DFT results

PET-MAD-S 1.6 (machine-learned potential) run on IrAsTe [Pca21] finished: compression modulus = 134 GPa
DFT-r2SCAN run on ordered SrZr0.5Ti0.5O3 [Fm-3m] finished: compression modulus = 178 GPa
DFT-r2SCAN run on gamma-MgH2 finished: compression modulus = 51 GPa [expt.: bulk modulus = 44 GPa (295 K)]
DFT-r2SCAN run on Sc6GeSe5 [C2/m] finished: compression modulus = 84 GPa
DFT-r2SCAN run on BiOF [R-3m] finished: compression modulus = 79 GPa
DFT-PBEsol run on In2Zn2Au2Sc3 [Cm], in the Sc3Au2Al2Zn2 lattice finished: compression modulus = 130 GPa
DFT (LDA) run on YCa2Te3 [P-3m1] finished: compression modulus = 53 GPa
DFT-r2SCAN run on CrB-type GaNd, spin-restricted finished: compression modulus = 58 GPa
DFT-r2SCAN run on Ni3Co13 [Amm2] finished: compression modulus = 225 GPa
r²SCAN+rVV10 run on ZnK2Cl2F2 [I4/mmm] finished: compression modulus = 38 GPa
DFT-PBEsol run on ScGaGe [Cmcm] finished: compression modulus = 88 GPa
DFT-PBEsol run on Rb3ClBr2 [P-3m1], in the Cs3ClBr2 lattice finished: compression modulus = 6 GPa
r²SCAN+U run on MoS2O4 [P4/nmm] finished: compression modulus = 93 GPa
DFT-r2SCAN run on Zn17ScSr [R3m] finished: compression modulus = 86 GPa
DFT-r2SCAN run on Pt2YCa2 [P4/mbm] finished: compression modulus = 70 GPa
DFT-r2SCAN run on Al4PtSr [Cmcm] finished: compression modulus = 75 GPa